DFT results

At the r2SCAN with HSE06 band edges level, interstitial H in Ca3WO6 (R-3) (in the growth that favours it most) shows an energy of defect formation with the Fermi level at the gap centre of 0.22 eV.
According to r²SCAN, tetragonal V2IrPd (P4/mmm) has a ΔEf of -0.41 eV atom⁻¹.
At the r2SCAN+D3(BJ) level, orthorhombic CsKNaLiTe2 (Pmm2) shows a highest zone-center phonon frequency of the computed cell of 263.5 cm^-1 and a formation energy referenced to the P4mm phases of CsKNa2Te2 and CsKLi2Te2 of 18.87 meV atom⁻¹.
According to r²SCAN, Mn3Pd5 (Cmmm) has a NN Mn–Pd separation of 2.64 Å and a shortest Pd–Pd distance of 2.72 Å.
According to r²SCAN, monoclinic Ca3FeO4 (Cm) has a mass density of 3.91 g/cm^3, an E_hull (compound itself excluded from the hull) of 108 meV atom⁻¹ and an E_coh per atom of 5.46 eV atom⁻¹.
At the r²SCAN level, monoclinic Hf3N4 (C2/m) (at T = 600 K) shows a third-order anharmonic force in classically sampled thermal configurations as a percent of the harmonic force of 16, a 4ph percentage of the scattering rate of heat-carrying modes of 10 and a 100 × κC/(κP + κC) of 8.
According to HSE06, a substitutional carbon impurity at the phosphorus site next to a substitutional cadmium impurity at the indium site in InP (remark: C_P–Cd_In can rearrange into a lower defect) has a pair binding energy (energy released on pairing) for C_P^-1 + Cd_In^-1 + h⁺ -> (C_P-Cd_In)^-1 of 0.02 eV and a pair binding energy (energy released on pairing) for C_P^-1 + Cd_In^-1 -> (C_P-Cd_In)^-2 of -0.50 eV.
According to r²SCAN, a neutral Fe vacancy in Zr9Mo4Fe (P63/mmc) (Fe-rich) has a formation energy without structural relaxation of 0.40 eV and a variation of the total magnetic moment of -1.8 μ_B.
At the r²SCAN level, rhombohedral RbScO2 (R-3m) shows a gravimetric heat capacity at constant volume (298 K) of 0.515 J/g·K.
According to r2SCAN+rVV10, monoclinic Rb2C6O4Br2·2H2O (P2_1/c) has an electron DOS mass mde of 11 m0, a Nc at room temperature of 9.4e+20 per cm³, a spacing of the two lowest CBs of 0.00 eV, an effective mass of a hole (m*h) of 3.8 m0, a hole DOS mass mdh of 10 m0 and an effective density of states for holes at room temperature of 8.5e+20 per cm³.
At the r2SCAN+rVV10 level, orthorhombic Ni2Si(100) with a Co2Si-type Ni2Ge(100) overlayer shows an ideal work of separation of 3.95 J/m^2, a shortest interfacial contact distance of 2.27 Å and a work function difference (Ni2Ge minus Ni2Si) of 0.0905 eV.
According to HSE06, P on Si's site next to a vacancy of O in HfSiO4 (I41/amd) has a defect magnetic moment μ in the q = +3 state of 0 μ_B, a defect magnetic moment μ in the q = +1 state of 0 μ_B, a defect magnetic moment μ in the q = -1 state of 0 μ_B and a defect magnetic moment μ in the q = -3 state of 0 μ_B.
At the r²SCAN level, BaCaMg2Ni (P4/mmm) shows a zz component of the Ni electric-field-gradient tensor in its principal axis system of 5.12 ×10²¹ V/m², a (Vxx − Vyy)/Vzz at the Ni site of 0.00, an absolute value of the nuclear quadrupole coupling constant of nickel of 20.0 MHz and a frequency of the uppermost Ni NQR line of 10.0 MHz.
At the r²SCAN level, hexagonal MnN (P-62m) shows a ΔEf of -0.21 eV atom⁻¹.
According to r2SCAN+rVV10, monoclinic GaTeF (Pm) has an effective mass of holes in the b direction of 0.24 m0, a valence-band hole effective mass at an angle of 4° to the reciprocal axis c* of 1.0 m0 and a hole band mass in a direction inclined at 4° to [100] of 1.8 m0.
According to r²SCAN, monoclinic Na5PuO6 (C2/m) (at T = 300 K) has a heat-carrier mean free path (median) of 8.6 nm, a median phonon group velocity (heat-carrying modes) of 2.8 km s⁻¹ and a τ_median of heat-conducting phonons of 3.9 ps.
At the r²SCAN level, tetragonal CoRh2Pt (P4/mmm) shows an abs. cross section per particle volume (small sphere in water, 400–700 nm) of 8.9 μm²/μm³ and an abs. cross section per particle volume (small sphere in water, 700–1350 nm) of 2.2 μm²/μm³.
According to r²SCAN, TiTa2Mo (F-43m) (on the lattice of TiV2Mo) has a bulk resistivity at room temperature of 14.7 μΩ cm.
According to r²SCAN, tetragonal La2Pd4CuSb3 (P-4m2) has a reflectivity for light of wavelength 450 nm of 40 %, a reflectivity for light of wavelength 550 nm of 47 %, a reflectivity for light of wavelength 633 nm of 45 % and a reflectivity for light of wavelength 650 nm of 45 %.
At the r2SCAN+SOC level, tetragonal Ti2Co (I4/mcm) shows a calculated energy gap of 0.00 eV. In the lab, Ti2Co (Fd-3m) shows a band gap of 0 eV (a metal, no gap).
According to r²SCAN, the (110) surface of Pb (Fm-3m) (ending in half a plane of Pb over Pb) has an outward relaxation of surface Pb atoms relative to the slab center of -0.30 Å.
At the r2SCAN+rVV10 level, C13H16O2 (C2) shows an average C Bader charge of 0.10 e, an average H Bader charge of 0.07 e and an average O Bader charge of -1.20 e.
According to r²SCAN, the (2 0 1) face of monoclinic CaGa4O7 (C2/c) has a surface energy per unit area of 1.20 J/m^2.
At the r²SCAN level, monoclinic Hf2IrZn (P2_1/m) shows a plasma frequency of 3.23 eV, a Fermi velocity vF (rms) of 4.18 ×10⁵ m/s, a ρλ of 20.9 ×10⁻¹⁶ Ω m², a ħω_p,min of 2.58 eV, a max. plasma freq. of 3.70 eV and a resistivity scaling figure of merit ρλ for the best axis of 16.5 ×10⁻¹⁶ Ω m².